monoclinic Ta3LiO8 (C2/c, no. 15) was studied in r2SCAN, where its bulk modulus equals 120 GPa.

Within r2SCAN, L-Mg2NF is found to have a bulk modulus of 113 GPa.

Within r2SCAN, tetragonal Au3CaSi (P4/nmm, no. 129) is found to have a bulk modulus of 94 GPa.

Within r2SCAN+U, CrNbO4 (I41md) is found to have a bulk modulus of 223 GPa. In experiments on CrNbO4 (alloy, P42/mnm), the bulk modulus is 180 GPa.

Within r2SCAN+rVV10, C12H20N2O2 (C2/c) is found to have a bulk modulus of 11 GPa.

rhombohedral AlCsSbH (R3m, no. 160) was studied in r2SCAN+rVV10, where its bulk modulus equals 29 GPa.

cubic CuNi2Si (Fm-3m, no. 225) was studied in r2SCAN, where its bulk modulus equals 218 GPa.

Within r2SCAN, monoclinic NiMg3Y (P2_1/m, no. 11) is found to have a bulk modulus of 52 GPa.

Within r2SCAN, orthorhombic V2Nb4Si5 (Ibam, no. 72) is found to have a bulk modulus of 204 GPa.

hexagonal AuAgSr2P2 (P-6m2, no. 187) was studied in r2SCAN, where its bulk modulus equals 66 GPa.

Within r2SCAN, orthorhombic Ga4ZrSc (Immm, no. 71) is found to have a bulk modulus of 103 GPa.

Within SevenNet-0 (machine-learned potential), BeCu2GeS4 (Ama2) is found to have a bulk modulus of 74 GPa.

orthorhombic Cr3YBa2O7 (Pmmm, no. 47) was studied in r2SCAN+U, where its bulk modulus equals 142 GPa.

Within r2SCAN, TiCrP (P-62m) is found to have a bulk modulus of 208 GPa.

BaCaSn2O6 (Pmn21) was studied in r2SCAN, where its bulk modulus equals 157 GPa.

Ca2LaTaN4 (Pmn21) was studied in r2SCAN, where its bulk modulus equals 93 GPa.

Within r2SCAN, rhombohedral Ru7MnSi8 (R3, no. 146) is found to have a bulk modulus of 217 GPa.

Within r2SCAN, SrY (P-3m1) is found to have a bulk modulus of 22 GPa.

Within r2SCAN, Li3RhH4 (Cmcm) is found to have a bulk modulus of 42 GPa.

Within r2SCAN+rVV10, AgCdGaTe3 (Cc) is found to have a bulk modulus of 46 GPa.

Within PET-MAD-S 1.6 (machine-learned potential), Cu2CdGeSe2Te2 (Fmm2) is found to have a bulk modulus of 54 GPa.

Within r2SCAN, rhombohedral Zn2Pt3Ti2 (R-3m, no. 166) is found to have a bulk modulus of 161 GPa.

cubic CoMoNbTi (F-43m, no. 216) was studied in r2SCAN, where its bulk modulus equals 186 GPa.

K4Cu4OCl10 (C2/c) was studied in r2SCAN, where its bulk modulus equals 17 GPa.